Simulation summary

We ran PET-OMAD-S (machine-learned potential) on fluorite-type niobium dihydride (Fm-3m, no. 225) and found that its volume is 7.7 Å³ per atom. Measurements on it find a volume of 7.92 Å³/atom (diffraction).
When monoclinic CuLuS2 (P2_1/c, no. 14) is calculated with r²SCAN, the density is 7.06 g/cm³ and the cohesive energy is 5.05 eV/atom.